Compound, Space group, Method, Result, measured
FeSi2, Fm-3m, AM05, lowest q = 0 optical phonon frequency ν_opt (minus sign if imaginary) 317.8 cm-1, -
GaZn4Ni5, P4/mmm, DFT (r2SCAN), average Bader volume of Ni 12.0 Å³; average Bader volume of Zn 11.2 Å³; average Bader volume of Ga 11.5 Å³, -
Mg2Ni3Al, P63/mmc, DFT (r2SCAN), avg. Bader charge (Mg) 1.57 e; avg. Bader charge (Ni) -1.52 e; avg. Bader charge (Al) 1.40 e, -
Bi2TeS2, R3m, DFT (r2SCAN), high-frequency dielectric constant ε∞ 14.98, -
VCaO2, R-3m, GW (G₀W₀@r2SCAN), theoretical band gap 2.87 eV, -
SnS, Pnma, HSE06+D3, theoretical minimum direct energy gap 1.21 eV; mass density 5.43 g cm⁻³; ΔE vs. competing phases -101 meV/atom, "smallest direct gap = 1.28 eV (orthorhombic puckered-layer (Pmcn), 300 K, polarized reflection/transmission), density = 5.22 g/cm³ (herzenbergite)"
tetragonal GeO2(110) covered by cubic GaAs(110), -, r2SCAN+rVV10, interfacial work of separation 0.64 J m⁻²; shortest interatomic distance across the interface 1.93 Å; interfacial dipole -1.56 eV, -
UNa2GeTe4, P2/m, r2SCAN+rVV10, U 6d electron count per atom (filled states) 2.5; U 5f electron count per atom (filled states) 2.9; occupied U 5f band center relative to the valence band maximum -0.81 eV; Ge 4s electron count per atom (filled states) 1.9; occupied Ge 4s band center relative to the valence band maximum -6.90 eV; Ge 4p electron count per atom (filled states) 2.0, -